| Formula | Space group | System | Theory | Remark | Result | lab value |
|---|---|---|---|---|---|---|
| Sr3CaSn4O12 | No. 6 | - | r²SCAN | - | average Sr Bader charge 1.62 e; average Ca Bader charge 1.62 e; average Sn Bader charge 2.58 e; average O Bader charge -1.40 e | - |
| Im-3m Fe(100) on F-43m YNiSb(100) | - | - | r2SCAN+rVV10 | - | d_min (film–substrate) 2.36 Å; interface dipole barrier 0.26 eV | - |
| Cd2OTe | No. 122 | - | r2SCAN with spin–orbit coupling | The undoped crystal's own electrons and holes change the coefficient by 10 μV/K or more up to 10²⁰ per cm³ at 300 K, up to 10²⁰ at 600 K and up to 10²¹ at 900 K, and the second set's often at heavier doping and lower temperature too. Those values, of which some even have their sign reversed, hang on the gap, and on giving electrons and holes the same relaxation time. r2SCAN usually makes a gap too narrow. HSE06 gives these bands a gap of 0.41 eV | σaa/τ at zero doping and T = 300 K 0.59 ×10¹⁸ per Ω m s; σaa/τ at zero doping and T = 600 K 2.0 ×10¹⁸ per Ω m s; σaa/τ at zero doping and T = 900 K 3.9 ×10¹⁸ per Ω m s; intrinsic σ/τ along c at 300 K 1.1 ×10¹⁸ per Ω m s; intrinsic σ/τ along c at 600 K 3.2 ×10¹⁸ per Ω m s; intrinsic σ/τ along c at 900 K 5.5 ×10¹⁸ per Ω m s | - |
| VPd6Cu | No. 123 | - | r²SCAN | - | ⟨V_Bader⟩(V) 9.8 Å3; ⟨V_Bader⟩(Pd) 15.5 Å3; ⟨V_Bader⟩(Cu) 11.5 Å3 | - |
| BaCo2Sn2O7 | No. 12 | for T = 300 K | r2SCAN+U | - | median free path ℓ of the phonons that carry heat 20 nm; median group velocity of heat-carrying phonons 3.0 km s⁻¹; median relaxation time τ of the heat carriers 6.5 ps | - |
| BiMgGaS4 | No. 74 | - | r²SCAN | - | m*h,∥c 0.31 m_e; effective mass of holes in the a direction 0.89 m_e; hole eff. mass (b direction) 1.6 m_e | - |
| Ba4Hf3O10 | No. 139 | oxygen vacancy defect, lattice site 4e (0, 0, 0.07), growth environment where the defect forms most readily | r2SCAN with HSE06 band edges | further charges may be stable | defect formation energy at the valence band maximum (q = +2) -6.23 eV; defect formation energy at the valence band maximum (q = +1) -2.90 eV; defect formation energy at the valence band maximum (q = 0) 1.41 eV | - |
| Ti2Rh2CoCuAl2 | No. 115 | - | r²SCAN | - | longitudinal acoustic velocity (polycrystalline average) 6.323 km s⁻¹; transverse acoustic velocity vT in polycrystalline form 3.341 km s⁻¹; elastic-constant Debye temperature TD 466.1 K | - |
| RbK3Zn4Br12 | No. 155 | - | r2SCAN+rVV10 | - | cell volume per atom 40.5 Å³/atom | - |
| cubic Sc3InN(110) on monoclinic LaTaO4(100) | - | - | r2SCAN+rVV10 | - | d_min (film–substrate) 1.98 Å; interface dipole barrier 0.605 eV | - |
| Na2AuSbCl6 | No. 1 | - | r2SCAN+rVV10 | - | minimum Au–Cl interatomic distance 2.29 Å; minimum Sb–Cl interatomic distance 2.47 Å; minimum Na–Cl interatomic distance 2.72 Å | - |
| AgCuF3 | No. 14 | - | r²SCAN | - | E_hull 1 meV/atom; cohesion energy 3.45 eV/atom; crystal density 5.99 g/cm³ | - |
| Ta4N5 | No. 87 | - | r²SCAN | without LO-TO splitting | highest-frequency Γ mode without LO–TO splitting 692 1/cm | - |
| (210)-oriented SrPdIn surface | No. 62 | - | r²SCAN | - | WF 3.18 eV | - |
| zircon-type YAsO4 | I41/amd | - | GGA-PBEsol | - | bulk elastic modulus 137 GPa | bulk modulus 142 GPa (zircon, powder, 300 K, high-pressure XRD) |
| Cs2Na2ZrSe4 | No. 21 | - | DD-RSH-CAM | - | calculated minimum direct band gap 4.708 eV | - |
| CrUO4 | Pbcn | (010) surface | r²SCAN | - | E_surf 1.71 J/m2 | - |
| GaMo2O6 | Pc | - | r2SCAN+U | - | net spin moment 0.00 μB/atom | - |
| Bi3MoO7 | No. 5 | - | r2SCAN+U shifted to the HSE06 gap | - | calculated absorption threshold measured from the band-gap energy 0.17 eV; threshold energy for direct absorption of 10 per micrometer 2.35 eV; absorption coefficient at 589 nm from direct transitions 0.64 per μm; ideal solar cell efficiency for a 0.5 μm thick absorber with direct absorption only 18.7 % | - |
| CdHg2Zn3Se6 | No. 25 | - | HSE | - | calculated electronic band gap 1.16 eV | - |
| Cs3CoBr5 | No. 140 | - | r2SCAN+U+rVV10 | - | highest phonon frequency ω_max 256 1/cm; highest zone-center longitudinal optical phonon frequency 255 1/cm; centroid of the phonon DOS 85 1/cm; Debye temperature from the first moment of the phonon density of states 164 K; width of the largest phonon bandgap 76 1/cm; vibrational zero-point energy 15.9 meV/atom | - |
| CaPdAl2 | No. 63 | - | r²SCAN | - | hyperbolic spectral bandwidth Δ(ħω) 0.00 eV; avg. Im ε_inter for λ from 800 to 2500 nm 30 | - |
| Ti2Rh3Cu | P-3m1 | (0001) surface | r²SCAN | - | E_surf 2.43 J/m2 | - |
| Mn2FeAl | No. 44 | - | r2SCAN+DMFT at 600 K with a fixed double counting | - | relative change in ρ at one-tenth of the assumed scattering rate 2 %; thermoelectric power factor S²σ of the paramagnetic phase at 600 K from DMFT 0.0 μW/(cm K²); electronic thermal conductivity κe in the paramagnetic state at 600 K from DMFT 9.5 W/m·K | - |